r²SCAN gives Pu3Au4Zn2 (C2/m) a states at Fermi level with spin-orbit coupling of 0.71 per eV per atom.
HSE predicts that the (100) surface of Pd3Bi (Pmma) (7.0 Å film) has a density of states within about 0.2 eV of the Fermi level of 0.400 states/eV per atom.
r2SCAN+rVV10 gives Rb2CaYbBi2 (P-4m2) an electron density of states mass of 0.48 m_e, an effective density of conduction states at 300 K of 8.3e+18 per cm³, a distance to the next conduction band of 0.75 eV and a distance to the next valence band of 0.00 eV.
GGA-PBEsol predicts that InGa3Al3Sb7 (R3m) has a volume of 30 Å³/atom.
r2SCAN with spin–orbit coupling predicts that NaCd2Cl5 (Cmcm) has a valence spin splitting of 0.00 meV, a valence spin splitting coefficient α of 0.00 eV Å, a conduction spin splitting of 0.00 meV and a conduction spin splitting coefficient α of 0.00 eV Å.
r²SCAN gives La3Rh9Sn3Si2 (P-62m) a states at the Fermi level of 0.20 per eV per atom.
r²SCAN gives zeta′-Au5Sn (pressure: 15 GPa) a lowest optical phonon at the zone centre (negative if imaginary) of 49.91 cm⁻¹.
r²SCAN predicts that BaIrSnGe (P4/nmm) has a width of hyperbolic range of 0.12 eV and a mean interband ε2 from 800 to 2500 nm of 15.
AM05 gives Sc3Pt2 (P-3m1) a formation energy of -1.0 eV/atom.
r²SCAN predicts that ordered In0.5Al0.5P (I-42d) has a band gap's slope at 300 K (by thermal expansion) of 0.04 meV/K, a band gap's zero point shift (by thermal expansion) of 10 meV and a band gap's shift at 300 K (by thermal expansion) of 17 meV.
PBEsol+D3 gives ordered In0.4Ga0.6N (Cm) a calculated band gap of 0.6 eV. In the lab, In0.4Ga0.6N (alloy, P63mc) shows a band gap of 2.05 eV (film, optical transmission).
r²SCAN predicts that FeRuTe4 (P2/m) (T/K = 600) has a cubic forces at classical thermal displacements percent of harmonic of 17, a four phonon percent of heat carrying phonons scattering of 6 and a tunnelling percent of conductivity of 1.
r²SCAN predicts that Mn2Pd4AlSn (R-3m) has a site moments (Mn) of 4.11 μB and a site moments (Sn) of -0.04 μB.
Boltzmann equation in r2SCAN+U gives TaV3O4(PO4)4 (P4) (temperature: 300) a mean lattice thermal conductivity at 300 K by the Boltzmann equation in r2SCAN+U of 6.19 W/(m K), a lattice thermal conductivity in r2SCAN+U at 300 K in the worst direction of 3.31 W/(m K), a ratio of the lattice thermal conductivity in r2SCAN+U at 300 K in the best direction to that in the worst of 2.3, a mean width of the phonons, as a share of their frequency, in r2SCAN+U at 300 K of 1.3 % and a share of the lattice thermal conductivity that is tunnelling between modes at 300 K by the Boltzmann equation in r2SCAN+U of 7.22 %.
rev-vdW-DF2 gives Pb2CuO2Cl2 (I4/mmm) a formation energy of -1.1 eV/atom.
r2SCAN+rVV10 shifted to the HSE06 gap gives C7H7Br (P21) a refractive index at 589 nm (nearly perpendicular to the bc plane) of 1.75, a refractive index at 589 nm (at 3° from c) of 1.87 and a refractive index at 589 nm (along b) of 1.98.
r²SCAN predicts that Ca3Pd5In6 (Pmmn) has a states at the Fermi level of 0.49 per eV per atom.
r2SCAN with spin–orbit coupling gives electrons in BiO(NO3) (Aem2) a Seebeck coefficient at 900 K (doping 1e+18 per cm³) of -730 μV/K, a Seebeck coefficient at 900 K (doping 1e+19 per cm³) of -532 μV/K, a Seebeck coefficient at 900 K (doping 1e+20 per cm³) of -334 μV/K and a Seebeck coefficient at 900 K (doping 1e+21 per cm³) of -142 μV/K.
r²SCAN predicts that Dy4Ni13C4 (Cmmm) has a states at the Fermi level per eV per atom of its element (Dy 5d) of 0.25, a states at the Fermi level per eV per atom of its element (Ni 3d) of 0.52 and a states at the Fermi level per eV per atom of its element (C 2p) of 0.24.
HSE gives CaNaAuGeS4 (C2) (biaxially strained by -3% in the (010) plane) a volume of 23 Å³/atom.
HSE06 with spin–orbit coupling predicts that holes in SrGeSe2 (Pmc21) has a highest power factor over relaxation time (300 K) of 9.8 ×10¹⁰ W/(m K² s), a highest power factor over relaxation time (600 K) of 33 ×10¹⁰ W/(m K² s) and a highest power factor over relaxation time (900 K) of 55 ×10¹⁰ W/(m K² s).
r2SCAN+rVV10 predicts that Cs3TlCa2Cl9 (P-3m1) has a volume of 32 Å³/atom.
HSE gives Ta4Rh (I4/m) a calculated band gap of 0.0 eV.
r2SCAN with spin–orbit coupling gives electrons in AgGaSnTe4 (I-4) (remark: The undoped crystal's own electrons and holes change the coefficient by 10 μV/K or more up to 10¹⁹ per cm³ at 900 K, and the second set's often at heavier doping and lower temperature too. Those values hang on the gap, and on giving electrons and holes the same relaxation time. r2SCAN usually makes a gap too narrow. HSE06 gives these bands a gap of 0.96 eV) a highest power factor over relaxation time (300 K) of 6.0 ×10¹⁰ W/(m K² s), a highest power factor over relaxation time (600 K) of 18 ×10¹⁰ W/(m K² s) and a highest power factor over relaxation time (900 K) of 28 ×10¹⁰ W/(m K² s).